Simulation summary

At the PBEsol+DMFT level, BiFeSbSc3Ti3 (P-62m, no. 189) shows a Sommerfeld coefficient of 59.958 mJ/(mol K²).
According to r2SCAN, harmonic, barium magnesium fluoride (BaMgF4) (Cmc2_1, no. 36) has an upper-to-lower edge frequency ratio of the lowest phonon band gap (r2SCAN, 1 if no gap) of 1.02, a r2SCAN ZPE of 46.9 meV atom⁻¹ and a r2SCAN vibrational entropy at 298 K of 157.2 J/(mol K).
At the r2SCAN level, AuMn2Pt9 (P4/mmm, no. 123) shows an energy above hull (E_hull) of 22 meV atom⁻¹, a crystal binding energy relative to isolated atoms of 5.41 eV atom⁻¹, a Fermi-level density of states of 0.85 per eV per atom, a bare Sommerfeld coefficient of 24.0 mJ/(mol K²), a density of 18.74 g cm⁻³ and a ΔHf (incl. SOC) of -0.314 eV atom⁻¹.
At the r2SCAN level, Ti6MnBi2 (P-62m) shows an energy above hull (E_hull) of 77 meV atom⁻¹, a crystal binding energy relative to isolated atoms of 4.14 eV atom⁻¹, a Fermi-level density of states of 0.64 per eV per atom, a bare Sommerfeld coefficient of 13.59 mJ/(mol K²), a density of 7.52 g cm⁻³ and a ΔHf (incl. SOC) of -0.131 eV atom⁻¹.
At the PBEsol+DMFT level, HfNbO4 (I-4m2, no. 119) shows a Sommerfeld coefficient of 37.080 mJ/(mol K²).
According to r2SCAN, body-centered cubic potassium (K) has an energy above hull (E_hull) of 0.0 meV atom⁻¹, a crystal binding energy relative to isolated atoms of 0.85 eV atom⁻¹, a Fermi-level density of states of 0.72 per eV per atom, a bare Sommerfeld coefficient of 1.70 mJ/(mol K²) and a density of 0.85 g cm⁻³. In the lab, it shows a cohesive energy of 90 kJ/mol, a Sommerfeld coefficient of 2.08 mJ/(mol K²) (bcc, low-temperature heat capacity) and a density of 860 kg/m³ (at STP).
According to r2SCAN+U, quasi-harmonic to first order, at constant pressure, with the electrons' part, if any, Mg2MnO6W (R3, no. 146) has a Cp(300 K) from r2SCAN+U of 191 J/(mol K).
According to r2SCAN, Ag5Sr (P6/mmm, no. 191) has a CV at 50 K of 82.2 J/(mol K), a CV at 100 K of 124.8 J/(mol K), a CV at 200 K of 142.8 J/(mol K), a CV at 298 K of 146.4 J/(mol K), a CV at 600 K of 148.8 J/(mol K) and a CV at 1000 K of 149.4 J/(mol K).
At the PBEsol+DMFT level, Pd4NiPt4 (I4/mmm) shows a Sommerfeld coefficient of 50.463 mJ/(mol K²).
At the r2SCAN level, Bi2Mn3Se2 (C2/m, no. 12) shows an energy above hull (E_hull) of 176 meV atom⁻¹, a crystal binding energy relative to isolated atoms of 3.13 eV atom⁻¹, a Fermi-level density of states of 0.30 per eV per atom, a bare Sommerfeld coefficient of 4.97 mJ/(mol K²), a density of 7.49 g cm⁻³ and a ΔHf (incl. SOC) of -0.373 eV atom⁻¹.
At the PBEsol+DMFT level, LuNi4Sb2Y (P-3m1, no. 164) ((2+2) SL) shows a Sommerfeld coefficient of 22.760 mJ/(mol K²).
According to r2SCAN, Pt4Rh2Ta (C2/m, no. 12) has an energy above hull (E_hull) of 58 meV atom⁻¹, a crystal binding energy relative to isolated atoms of 6.38 eV atom⁻¹, a Fermi-level density of states of 0.90 per eV per atom, a bare Sommerfeld coefficient of 14.91 mJ/(mol K²), a density of 18.38 g cm⁻³ and a ΔHf (incl. SOC) of -0.434 eV atom⁻¹.
According to r2SCAN+DMFT on the frontier bands at 600 K, paramagnetic, 2H-NbSe2 (P63/mmc) has a mass enhancement from frontier-band DMFT of 1.1, a frontier-band DFT+DMFT Sommerfeld constant per formula unit of 7.7 mJ/(mol K²), an Eg from paramagnetic frontier-band DMFT of 0.0 eV and a paramagnetic-state persistent on-site moment (one Cartesian component) from dynamical mean-field theory on the frontier bands of 0.3 μB. In experiments on NbSe2 (P63/mmc), the Sommerfeld coefficient is 20.49 mJ/(mol K²) and the band gap is 0 eV (a metal, no gap).
At the r2SCAN level, Pt2SnU2 (P4_2/mnm, no. 136) shows an energy above hull (E_hull) of 0.0 meV atom⁻¹, a crystal binding energy relative to isolated atoms of 5.94 eV atom⁻¹, a Fermi-level density of states of 0.77 per eV per atom, a bare Sommerfeld coefficient of 9.10 mJ/(mol K²), a density of 14.5 g cm⁻³ and a ΔHf (incl. SOC) of -0.829 eV atom⁻¹. Measurements on it find a Sommerfeld coefficient of 327 mJ/(mol K²) (by heat capacity).
According to r2SCAN, CrPd15Sn4 (P4/mmm, no. 123) has an energy above hull (E_hull) of 12 meV atom⁻¹, a crystal binding energy relative to isolated atoms of 4.32 eV atom⁻¹, a Fermi-level density of states of 0.44 per eV per atom, a bare Sommerfeld coefficient of 20.6 mJ/(mol K²), a density of 11.17 g cm⁻³ and a ΔHf (incl. SOC) of -0.415 eV atom⁻¹.
According to r2SCAN, AgAlSSe (Cc, no. 9) has a CV at 50 K of 33.2 J/(mol K), a CV at 100 K of 57.2 J/(mol K), a CV at 200 K of 81.2 J/(mol K), a CV at 298 K of 90.0 J/(mol K), a CV at 600 K of 97.2 J/(mol K) and a CV at 1000 K of 98.8 J/(mol K).